Calculated properties

formula  symmetry  case  functional  remark  result  experiment
bixbyite In2O3  Ia-3  C on O's site next to a vacancy of O  r2SCAN meta-GGA  the host may rearrange around C_O–v_O(+4)  (4+/0) charge transition level above the VBM 1.35 eV  -
barite-type potassium perchlorate  -  -  revPBE  -  calculated E$_g$^dir 5.47 eV  band gap = 6.0 eV (approximate value)
Ca2 Mn1 O7 V1  Cm  -  r2SCAN+U and HSE06  signs depend on the cell's orientation  d$_{31}$ -1.1 pC/N; d$_{32}$ 1.2 pC/N; d$_{33}$ 0.2 pC/N; d$_{35}$ -1.5 pC/N  -
Au1 Ge1 Y1  P$\bar{6}$2m  -  r2SCAN meta-GGA  -  avg. Bader vol. (Y) 15.3 Å^3; avg. Bader vol. (Au) 24.5 Å^3; avg. Bader vol. (Ge) 21.4 Å^3  -
melilite-type Ho$_2$Be$_2$SiO$_7$  -  electron transport  r2SCAN + SOC  -  thermoelectric power (TEP) at 900 K with doping of 1e+18 per cubic centimetre -573 μV/K; thermoelectric power (TEP) at 900 K with doping of 1e+19 per cubic centimetre -376 μV/K; thermoelectric power (TEP) at 900 K with doping of 1e+20 per cubic centimetre -189 μV/K; thermoelectric power (TEP) at 900 K with doping of 1e+21 per cubic centimetre -62 μV/K  -
PrMg$_2$ (110) (Fd$\bar{3}$m)/TiN (100) (Fm$\bar{3}$m), fit 2  -  -  r2SCAN+rVV10  -  ideal work of separation (W$_{sep}$) 1.60 J/m^2; minimum atom–atom distance between film and substrate 2.21 Å; ΔΦ (PrMg$_2$ relative to TiN) 0.398 eV  -
Cr1 Mo2 N4 Nb1  P3m1  -  HSE12  -  near-Fermi-level density of states (DOS, window half-width ≈ 0.4 eV) 0.343 states/eV per atom  -
Fr4BeBi2  R-3m  -  r2SCAN shifted to the HSE06 gap + SOC  -  refractive index for 589 nm light polarised normal to the c axis 2.70; refractive index n$_c$ at 589 nm 3.57  -
Nb3 Sn1 Te6  P6$_3$22  -  DFT (PBEsol)  -  formation energy -0.4 eV per atom  -
S2 Se1 Zn3  P6$_3$mc  under 4 GPa  DFT (PBEsol)  -  V/N 19 Å³/atom  -
Bi1 F6 Ni1  R$\bar{3}$  substitutional Pb on the Bi site ($\mathrm{Pb_{Bi}}$), 1 in every 4 substituted  r2SCAN+rVV10  doubtful  total magnetization of the cell 5 μ_B  -
O6 Pb1 Sb1 Ta1  P$\bar{3}$1c  -  r2SCAN meta-GGA  -  EFG V$_{zz}$ (Sb) 1.51 ×10²¹ V/m²; asymmetry parameter η of the Sb EFG tensor 0.00; absolute value of the nuclear quadrupole coupling constant of antimony 19.8 MHz; highest zero-field quadrupole resonance frequency of the Sb nuclei 5.95 MHz; EFG V$_{zz}$ (O) 6.05 ×10²¹ V/m²; asymmetry parameter η of the O EFG tensor 0.54  -
Au (111) bonded to ZnGa$_2$O$_4$ (001)  -  -  r2SCAN+rVV10  -  interfacial distance 1.98 Å  -
BaAg2SiS4  I222  on the lattice of BaAg2SiSe4  DFT (PBEsol)  -  lowest zone-center optical phonon frequency (negative if imaginary) 20.64 cm⁻¹  -
1T-PdSe2  P-3m1  -  rVV10  without LO-TO splitting  maximum zone-center phonon frequency (no LO-TO splitting) 208 cm⁻¹  PdSe2 (orthorhombic puckered pentagonal layered, Pbca): highest zone-centre phonon = 271.5 cm⁻¹ (300 K, Raman)
Ca2PtSnO6  P21/c  Ca on Pt's site  r2SCAN with HSE06 band edges  further charges may be stable  number of unpaired spins in charge state -1 1; number of unpaired spins in charge state -2 0.00  -
Y2Pd3Ga5  Ibam  -  r2SCAN meta-GGA  -  gallium 4p occupation number per atom 2.2; barycentre of the filled part of the Ga 4p band referenced to the Fermi energy -3.18 eV  -
Ta2O3(TeO3)2  P21/c  -  G0W0@r2SCAN  -  calculated minimum direct G0W0 band gap without excitonic effects 5.21 eV  -
Zr6InSi  P-6m2  -  r2SCAN meta-GGA  -  near-Fermi-level density of states (DOS, window half-width ≈ 0.2 eV) 0.586 states/eV per atom  -
BaCuSn4  Cmcm  -  r2SCAN meta-GGA  -  tin 5p occupation number per atom 2.8; barycentre of the filled part of the Sn 5p band referenced to the Fermi energy -2.91 eV  -
Br6 In1 K1 Pb1  P$\bar{3}$1c  -  r2SCAN meta-GGA  -  r2SCAN E$_g$ w/o SOC 3.13 eV  -
Cu2WO4  P-1  -  r2SCAN meta-GGA  -  percent change in lattice parameter a per 1% change in volume 0.06; Δb/b (%) per 1% ΔV/V 0.75; percentage change in lattice constant c for a volume change of 1% 0.04  -
YMgRh  Pnma  -  r2SCAN meta-GGA  -  yttrium 4d occupation number per atom 2.1; barycentre of the filled part of the Y 4d band referenced to the Fermi energy -2.25 eV; rhodium 4d occupation number per atom 8.7; barycentre of the filled part of the Rh 4d band referenced to the Fermi energy -2.34 eV  -
non-crystalline O-Ga (40 at.% Ga, balance O)  -  substitutional B on the Ga site ($\mathrm{B_{Ga}}$), averaged over sites  r2SCAN meta-GGA  the same calculation in HSE06 failed its lab check; a learned potential made the glass  (1+/0) charge transition level above the VBM 0.15 eV  -